Calculated properties

SrNi(SeO<sub>4</sub>)<sub>2</sub>(11-212) surface (R-3, #148), top layer O (out of SrNiSe<sub>2</sub>O<sub>6</sub>), then O, SrNiSe<sub>2</sub>O<sub>5</sub> (out of SrNiSe<sub>2</sub>O<sub>6</sub>) and O; r²SCAN+U; moment within spheres of topmost atoms (Ni): 1.68 μB
CoNi<sub>2</sub> (Cmcm, #63); PBEsol; net moment: 0.99 μB per atom
BaRh2GaAs (I4mm); r2SCAN; field gradient Vzz (Ga): 4.99 ×10²¹ V/m²; field gradient's asymmetry (Ga): 0.00; quadrupole coupling size (Ga): 20.7 MHz; highest NQR line (Ga): 10.3 MHz; field gradient Vzz (As): 0.26 ×10²¹ V/m²; field gradient's asymmetry (As): 0.00
Bi<sub>2</sub>MgFeO<sub>6</sub> (R3, #146); r²SCAN+U; mean Bader basin volume (Bi): 17.0 Å³; mean Bader basin volume (Mg): 4.7 Å³; mean Bader basin volume (Fe): 7.8 Å³; mean Bader basin volume (O): 13.2 Å³
Na<sub>2</sub>ZnGe<sub>2</sub>S<sub>6</sub> (Cc, #9); r2SCAN; hole mass (at 8° from the normal to the ab plane): 1.5 m_e; hole mass (along b): 1.8 m_e; hole mass (at 8° from a): 3.6 m_e
BiS<sub>2</sub> (C2/m, #12); r²SCAN+SOC (remark: The undoped crystal's own electrons and holes change the coefficient by 10 μV/K or more up to 10¹⁸ per cm³ at 900 K, and the second set's often at heavier doping and lower temperature too. Those values hang on the gap, and on giving electrons and holes the same relaxation time. r2SCAN usually makes a gap too narrow. HSE06 gives these bands a gap of 1.23 eV); undoped carriers of each sign (600 K): 9.6e+15 per cm³; undoped carriers of each sign (900 K): 5.1e+17 per cm³
Zr<sub>2</sub>AgZn<sub>6</sub> (P6/mmm, #191); SevenNet-0 (machine-learned potential); shear modulus (Hill average): 22.55 GPa; Young's modulus (Hill average): 62.48 GPa; elastic constant C11: 133.0 GPa; elastic constant C12: 80.15 GPa; elastic constant C13: 76.54 GPa; elastic constant C33: 98.94 GPa
Sc<sub>3</sub>Zr<sub>2</sub>TiCo<sub>6</sub> (Cmmm, #65), biaxially strained by +1.2% in the (001) plane; r2SCAN (remark: doubtful); lowest optical phonon at the zone centre (negative if imaginary): 113.9 cm⁻¹
TlTaWO<sub>6</sub> (Ima2, #46), absolute temperature 300 K; r2SCAN; frequency below which heat is carried in 100 nm grains (50%): 103 cm-1; frequency below which heat is carried in 100 nm grains (90%): 384 cm-1
NaCl-type CaSe(100) surface; r²SCAN+rVV10; surface semilocal electron affinity: 2.48 eV; surface semilocal ionisation energy: 4.93 eV [experimental value: CaSe (Fm-3m): surface electron affinity = 2.32 eV (temperature dependence of conductivity and thermionic emission)]
Cs<sub>3</sub>K<sub>7</sub>BaSb<sub>4</sub> (R3m, #160); r2SCAN; energy of formation: -0.65 eV per atom
Ba<sub>2</sub>TaN<sub>3</sub> (C2/c, #15); HSE06; theoretical least direct gap: 3.01 eV; theoretical band gap with spin-orbit coupling: 2.98 eV
Ti<sub>5</sub>Pd<sub>4</sub>P<sub>4</sub> (I4/m, #87); r2SCAN; elastic constant (C16): -11.2 GPa
Sr<sub>5</sub>Si<sub>4</sub>(010) surface (C2/m, #12), 9.6 Å thick film; LDA; theoretical band gap: 0.00 eV
CoCrSe<sub>2</sub> (Pmm2, #25), absolute temperature 300 K; r²SCAN+rVV10; frequency below which heat is carried (50%): 44 cm-1; frequency below which heat is carried (90%): 99 cm-1
ZnTaO<sub>3</sub>(010) surface (P-1, #2), top layer Ta, then half a layer of O and Zn; r2SCAN; outer atoms move out from slab middle (Ta): -0.75 Å
Ti<sub>2</sub>Ru<sub>3</sub>As<sub>2</sub>(01-12) surface (R3m, #160), top layer half a layer of Ru, then As, from the bulk band edges; HSE06; surface ionization energy: 4.68 eV
CrMn<sub>2</sub>Pt (Fm-3m, #225); PBEsol (remark: doubtful); volume: 13.1 Å³ per atom
Zr<sub>5</sub>Sn<sub>3</sub>B (P6<sub>3</sub>/mcm, #193); r2SCAN; resistivity times mean free path along worst axis: 46.1 ×10⁻¹⁶ Ω m²
MoRh (P4/mmm, #123); r2SCAN; field gradient Vzz (Mo): 1.22 ×10²¹ V/m²; field gradient's asymmetry (Mo): 0.00; quadrupole coupling size (Mo): 0.649 MHz; highest NQR line (Mo): 0.195 MHz; field gradient Vzz (Rh): 0.57 ×10²¹ V/m²; field gradient's asymmetry (Rh): 0.00
La<sub>2</sub>ZnSe<sub>4</sub> (Fd-3m, #227); HSE06; theoretical band gap: 0.99 eV [experimental value: La2ZnSe4 (phase not stated): band gap = 1.86 eV]
a-Hf<sub>0.8</sub>La<sub>0.2</sub>O<sub>1.9</sub>/GaN interface; r2SCAN (remark: a learned potential made the glass); insulator density: 8.178 g/cm³; insulator's optical permittivity: 4.008
Hf<sub>3</sub>Ir<sub>2</sub>Zn (P4/mmm, #123); r2SCAN; mean Bader basin volume (Hf): 13.5 Å³; mean Bader basin volume (Ir): 23.1 Å³; mean Bader basin volume (Zn): 18.2 Å³
Li<sub>4</sub>MnBr<sub>6</sub>F (F-43m, #216); r²SCAN+U+rVV10; energy of formation: -1.61 eV per atom